defect chalcopyrite CdAl2Se4 (I-4)
functional: DFT-PBEsol
minimum optical phonon frequency ω_min at the Γ point (imaginary modes negative): 64.78 1/cm
directionally averaged lattice thermal conductivity κL at 300 K: 4.442 W m⁻¹ K⁻¹
phonon thermal conductivity perpendicular to the c-axis at 300 K: 4.357 W m⁻¹ K⁻¹
κL along the c axis at 300 K: 4.613 W m⁻¹ K⁻¹
orientation-averaged phonon thermal conductivity at 300 K for isotopically pure material: 4.530 W m⁻¹ K⁻¹

ZB indium phosphide, [001] axis strained uniaxially by +0.75%
functional: Vashishta (force field)
E_strained − E_unstrained: 0.272 meV atom⁻¹
uniaxial stress σ (positive in tension): 0.464 GPa

PbFeBr₄ (C2/m, monoclinic)
functional: r2SCAN+rVV10
V/N: 30.2 Å³ per atom

gallium(II) sulfide (GaS) (R3̄m, rhombohedral), freestanding sheet, 3L
functional: PBE+D3(BJ)
cleavage energy: 0.31 J m⁻²

NiAs-type manganese selenide (P6₃/mmc, hexagonal)
functional: DFT-r2SCAN
calculated density: 5.63 g cm⁻³
formation energy with respect to competing phases: 14 meV atom⁻¹
atomization energy per atom: 3.80 eV atom⁻¹
expt.: MnSe (Fm-3m): density 5.55 g/cm³ (288 K), cohesive energy 680 kJ/mol, or 3.52 eV per atom (heats of formation)

B2 potassium fluoride
functional: DFT-HSE06
calculated minimum direct energy gap: 9.14 eV
expt.: KF (rocksalt, Fm-3m): band gap 10.7 eV

inverse perovskite Ba₃SiO, temperature: 300
functional: Boltzmann equation in PET-MAD, on a structure that the potential relaxed and DFT didn't
mean LTC at 300 K (phonon Boltzmann equation, machine-learned force field): 1.32 W m⁻¹ K⁻¹
largest principal value of the lattice thermal conductivity tensor at 300 K (machine learning interatomic potential, phonon BTE): 1.51 W m⁻¹ K⁻¹
lattice contribution to the thermal conductivity at 300 K, minimized over direction (Boltzmann equation, ML interatomic potential): 1.22 W m⁻¹ K⁻¹
ratio of maximum to minimum directional lattice thermal conductivity at 300 K from the Boltzmann transport equation with a machine learning interatomic potential: 1.24
directionally averaged lattice thermal conductivity κL of the isotopically pure crystal at 300 K from the phonon BTE with an ML potential: 1.32 W m⁻¹ K⁻¹
average phonon broadening relative to mode frequency at 300 K from the BTE with a machine-learning force field: 5.2 %
expt.: thermal conductivity 1 W/(m K) (polycrystal, 87% dense, 300 K, less the electrons' part, laser flash)

ScPtGa₅ (P4/mmm, tetragonal)
functional: DFT-r2SCAN
V/N: 17.3 Å³ per atom

cesium hydride (CsH) (Cmcm, orthorhombic)
functional: DFT-r2SCAN
calculated density: 3.73 g cm⁻³
formation energy with respect to competing phases: 23 meV atom⁻¹
expt.: CsH (cubic, Fm-3m): density 3.41 g/cm³

Li₂UF₆ (P321, trigonal)
functional: PET-OMat, quasi-harmonic to first order (on a structure that the potential relaxed and DFT didn't)
MLIP-predicted CLTE at T = 300 K, averaged over the three axes: 35.7 ppm/°C
a-axis CTE at 300 K (MLIP): 48.6 ppm/°C
b-axis CTE at 300 K (ML potential): 48.6 ppm/°C
αc (300 K, MLIP): 9.8 ppm/°C

B2 IrAl, under biaxial strain of -0.5% in the (001) plane
functional: DFT-PBEsol
minimum optical phonon frequency ω_min at the Γ point (imaginary modes negative): 294.7 1/cm
300 K lattice-scattering resistivity in the basal plane: 3.538 micro-ohm cm
c-axis ρe-ph at 300 K: 3.590 micro-ohm cm
electron-phonon coupling constant λ: 0.110
electron mean free path at 300 K: 108.9 nm

AlB2-type PuB2 (P6/mmm)
functional: DFT-PBE
ΔHf: -0.43 eV atom⁻¹

Be2BrF3 (P21)
functional: an optimally tuned hybrid (PBE-based)
tuned amount of Fock exchange in the short range: 50.7 %
spread of the Wannier function used for tuning: 2.01 Å²

K2S2 (P-62m)
functional: HSEsol
net spin moment: 0.00 μ_B/atom

K₃TaO₄ (Pmn2₁, orthorhombic)
functional: DFT-r2SCAN
high-frequency dielectric constant: 2.37
lowest optical phonon frequency at Γ: 48 1/cm
maximum zone-center phonon frequency with LO-TO splitting: 838 1/cm
average polar-mode frequency ⟨ω⟩: 166 1/cm

rhombohedral aluminum carbide, pressurized to 5 GPa
functional: DFT-PBEsol
incompressibility: 185 GPa
expt.: Al4C3 (R-3m) at ambient pressure: bulk modulus 233 GPa